Calculations on amorphous Zr65Ni35 with r²SCAN (remark: a learned potential made the glass) yield a vibrational entropy at 300 K of 4.52 k_B per atom and a ZPVE of 26.2 meV atom⁻¹.

With PBEsol+DMFT, we obtain for V3C2N in No. 71 (ε_biax = +1.5% in the (001) plane, all other strains zero) a Sommerfeld coefficient γ of 12.498 mJ/(mol K²).

Calculations on pyrite-type CdS2 with r²SCAN yield a molar heat capacity at constant volume at 50 K of 22.5 J/(mol K), a molar heat capacity at constant volume at 100 K of 44.4 J/(mol K), a molar heat capacity at constant volume at 200 K of 62.1 J/(mol K), a molar heat capacity at constant volume at 298 K of 68.1 J/(mol K), a molar heat capacity at constant volume at 600 K of 72.9 J/(mol K) and a molar heat capacity at constant volume at 1000 K of 74.1 J/(mol K).

Calculations on La2OS2 in No. 62 with r²SCAN yield a S_vib at 50 K of 16.0 J/(mol K), a S_vib at 100 K of 50.0 J/(mol K), a S_vib at 200 K of 110.5 J/(mol K), a S_vib at 298 K of 154.0 J/(mol K), a S_vib at 600 K of 237.0 J/(mol K) and a S_vib at 1000 K of 299.5 J/(mol K).

Calculations on ZrHf2Sr3As6 in No. 12 with r²SCAN yield a distance to the convex hull of 0.0 meV atom⁻¹, a cohesive energy of 4.76 eV atom⁻¹, an electronic density of states at the Fermi level N(EF) of 0.10 per eV per atom, a bare Sommerfeld coefficient of 3.0 mJ/(mol K²), a density ρ of 6.49 g/cm³ and a DFT+SOC formation energy of -1.345 eV atom⁻¹.

With r²SCAN, we obtain for Zr6AlTe2 in P-62m a distance to the convex hull of 5 meV atom⁻¹, a cohesive energy of 5.33 eV atom⁻¹, an electronic density of states at the Fermi level N(EF) of 0.76 per eV per atom, a bare Sommerfeld coefficient of 16.11 mJ/(mol K²), a density ρ of 6.92 g/cm³ and a DFT+SOC formation energy of -0.630 eV atom⁻¹.

Calculations on amorphous Hf38Zr29La21Al12 oxide with r²SCAN+rVV10 (remark: a learned potential made the glass) yield a vibrational entropy at 300 K of 2.47 k_B per atom and a ZPVE of 66.5 meV atom⁻¹.

With r²SCAN, we obtain for Ga3Cu4Ca2 in No. 64 a distance to the convex hull of 77 meV atom⁻¹, a cohesive energy of 3.40 eV atom⁻¹, an electronic density of states at the Fermi level N(EF) of 0.36 per eV per atom, a bare Sommerfeld coefficient of 7.65 mJ/(mol K²) and a density ρ of 5.93 g/cm³.

Calculations on Ir2NiTi in No. 123 with r²SCAN yield a distance to the convex hull of 4 meV atom⁻¹, a cohesive energy of 6.58 eV atom⁻¹, an electronic density of states at the Fermi level N(EF) of 0.54 per eV per atom, a bare Sommerfeld coefficient of 5.04 mJ/(mol K²), a density ρ of 15.23 g/cm³ and a DFT+SOC formation energy of -0.685 eV atom⁻¹.

With r²SCAN+rVV10, we obtain for CaLa3Te4 in Cmmm a distance to the convex hull of 25 meV atom⁻¹, a cohesive energy of 4.95 eV atom⁻¹, an electronic density of states at the Fermi level N(EF) of 0.54 per eV per atom, a bare Sommerfeld coefficient of 10.24 mJ/(mol K²), a density ρ of 6.04 g/cm³ and a DFT+SOC formation energy of -1.831 eV atom⁻¹.

With r²SCAN, harmonic, we obtain for PrGaO3 in Pnma an upper-to-lower edge frequency ratio of the lowest phonon band gap (r2SCAN, 1 if no gap) of 1.03, a zero-point energy (ZPE) calculated with r2SCAN of 60.5 meV atom⁻¹ and a r2SCAN phonon entropy Sph(298 K) of 103.0 J/(mol K).

Calculations on non-crystalline Hf0.88La0.12Ox with r²SCAN+rVV10 (remark: a learned potential made the glass) yield a vibrational entropy at 300 K of 2.54 k_B per atom and a ZPVE of 65.5 meV atom⁻¹.

Calculations on FeAl6Si2 in P-62m with r²SCAN+DMFT at 600 K with a fixed double counting yield a magnetic-ion character at the poorer band edge in DMFT, set to 0 if gapless or if a wide band determines the gap of 0.00 % and an electronic heat capacity coefficient by DMFT of 7.38 mJ/(mol K²).

Calculations on ordered Hf0.75Zr0.25C in No. 47 with PET-OMAD-S (machine-learned potential) yield a lowest ω_opt(Γ) (< 0 if imaginary) of 122.1 cm-1, a mean coefficient of linear thermal expansion at T = 300 K of 6.033 ×10⁻⁶ K⁻¹, a mode-averaged Grüneisen parameter at T = 300 K of 1.574, a constant-pressure heat capacity (Cp) at 300 K of 38.56 J/(mol K) and a S(298.15 K) of 40.02 J/(mol K).

Calculations on GaCu2Ni2 in No. 12 with r²SCAN yield a distance to the convex hull of 75 meV atom⁻¹, a cohesive energy of 4.12 eV atom⁻¹, an electronic density of states at the Fermi level N(EF) of 0.53 per eV per atom, a bare Sommerfeld coefficient of 6.20 mJ/(mol K²) and a density ρ of 9.15 g/cm³.

Calculations on Al4Co2Mn in No. 123 with PBEsol+DMFT (remark: not the ground state) yield a Sommerfeld coefficient γ of 41.181 mJ/(mol K²).

With r²SCAN, we obtain for CaIr3Ge2 in P6/mmm a distance to the convex hull of 59 meV atom⁻¹, a cohesive energy of 5.76 eV atom⁻¹, an electronic density of states at the Fermi level N(EF) of 0.40 per eV per atom, a bare Sommerfeld coefficient of 5.70 mJ/(mol K²), a density ρ of 12.25 g/cm³ and a DFT+SOC formation energy of -0.535 eV atom⁻¹.

Calculations on Pd2Pt3 in No. 164 with PBEsol+DMFT yield a Sommerfeld coefficient γ of 22.225 mJ/(mol K²).

Calculations on Pd5Zn4Al in P4/mmm with r²SCAN yield a distance to the convex hull of 6 meV atom⁻¹, a cohesive energy of 3.65 eV atom⁻¹, an electronic density of states at the Fermi level N(EF) of 0.27 per eV per atom, a bare Sommerfeld coefficient of 6.4 mJ/(mol K²) and a density ρ of 9.74 g/cm³.

Calculations on FeZr3N in No. 63 with r²SCAN, harmonic, at constant volume yield a harmonic heat capacity at 298 K by r2SCAN of 111.0 J/(mol K).

Calculations on FeVNb in No. 59 (m/n superlattice, m = 2, n = 2) with PBEsol+DMFT yield a Sommerfeld coefficient γ of 6.090 mJ/(mol K²).

With r²SCAN, we obtain for Rh4NiSi2 in No. 166 a distance to the convex hull of 13 meV atom⁻¹, a cohesive energy of 5.74 eV atom⁻¹, an electronic density of states at the Fermi level N(EF) of 0.50 per eV per atom, a bare Sommerfeld coefficient of 8.26 mJ/(mol K²) and a density ρ of 9.37 g/cm³.

In experiments on AgLaAs2 (Pbcm), the Sommerfeld coefficient is 1.2 mJ/(mol K²) (from 2 to about 6 K, from the heat capacity, on a single crystal). With r²SCAN, we obtain for AgLaAs2 in No. 57 a distance to the convex hull of 0.0 meV atom⁻¹, a cohesive energy of 4.09 eV atom⁻¹, an electronic density of states at the Fermi level N(EF) of 0.09 per eV per atom, a bare Sommerfeld coefficient of 0.88 mJ/(mol K²) and a density ρ of 7.15 g/cm³.

Calculations on IrGe4 in No. 152 with r²SCAN yield a molar heat capacity at constant volume at 50 K of 35.0 J/(mol K), a molar heat capacity at constant volume at 100 K of 81.5 J/(mol K), a molar heat capacity at constant volume at 200 K of 111.0 J/(mol K), a molar heat capacity at constant volume at 298 K of 118.0 J/(mol K), a molar heat capacity at constant volume at 600 K of 123.0 J/(mol K) and a molar heat capacity at constant volume at 1000 K of 124.0 J/(mol K).

Calculations on ErSeO3F in No. 14 with r²SCAN yield a molar heat capacity at constant volume at 50 K of 23.4 J/(mol K), a molar heat capacity at constant volume at 100 K of 56.4 J/(mol K), a molar heat capacity at constant volume at 200 K of 97.2 J/(mol K), a molar heat capacity at constant volume at 298 K of 117.6 J/(mol K), a molar heat capacity at constant volume at 600 K of 139.2 J/(mol K) and a molar heat capacity at constant volume at 1000 K of 145.8 J/(mol K).

Calculations on KPtP2O8 in No. 147 with r²SCAN yield a distance to the convex hull of 53 meV atom⁻¹, a cohesive energy of 4.79 eV atom⁻¹, an electronic density of states at the Fermi level N(EF) of 0.25 per eV per atom, a bare Sommerfeld coefficient of 7.0 mJ/(mol K²), a density ρ of 4.30 g/cm³ and a DFT+SOC formation energy of -1.798 eV atom⁻¹.

Calculations on In3RhSc12 in No. 123 with r²SCAN yield a distance to the convex hull of 80 meV atom⁻¹, a cohesive energy of 4.16 eV atom⁻¹, an electronic density of states at the Fermi level N(EF) of 0.75 per eV per atom, a bare Sommerfeld coefficient of 28.3 mJ/(mol K²) and a density ρ of 4.58 g/cm³.

With r²SCAN, we obtain for KCr3S5 in C2/m a molar heat capacity at constant volume at 50 K of 33.3 J/(mol K), a molar heat capacity at constant volume at 100 K of 100.8 J/(mol K), a molar heat capacity at constant volume at 200 K of 174.6 J/(mol K), a molar heat capacity at constant volume at 298 K of 199.8 J/(mol K), a molar heat capacity at constant volume at 600 K of 217.8 J/(mol K) and a molar heat capacity at constant volume at 1000 K of 222.3 J/(mol K).

Calculations on Fe6CoSi in P4/mmm with r²SCAN yield a distance to the convex hull of 29 meV atom⁻¹, a cohesive energy of 4.82 eV atom⁻¹, an electronic density of states at the Fermi level N(EF) of 0.53 per eV per atom, a bare Sommerfeld coefficient of 9.92 mJ/(mol K²) and a density ρ of 7.68 g/cm³.

With r²SCAN+U, we obtain for LaMnSbO6 in P312 a S_vib at 50 K of 12.6 J/(mol K), a S_vib at 100 K of 42.3 J/(mol K), a S_vib at 200 K of 108.0 J/(mol K), a S_vib at 298 K of 167.4 J/(mol K), a S_vib at 600 K of 299.7 J/(mol K) and a S_vib at 1000 K of 408.6 J/(mol K).

Calculations on Zr3Co3Si in C2/m with r²SCAN yield a distance to the convex hull of 125 meV atom⁻¹, a cohesive energy of 5.54 eV atom⁻¹, an electronic density of states at the Fermi level N(EF) of 0.60 per eV per atom, a bare Sommerfeld coefficient of 9.94 mJ/(mol K²) and a density ρ of 7.13 g/cm³.

Calculations on CsHS2O7 in No. 2 with r²SCAN yield a S_vib at 50 K of 48 J/(mol K), a S_vib at 100 K of 101 J/(mol K), a S_vib at 200 K of 180 J/(mol K), a S_vib at 298 K of 241 J/(mol K), a S_vib at 600 K of 378 J/(mol K) and a S_vib at 1000 K of 499 J/(mol K).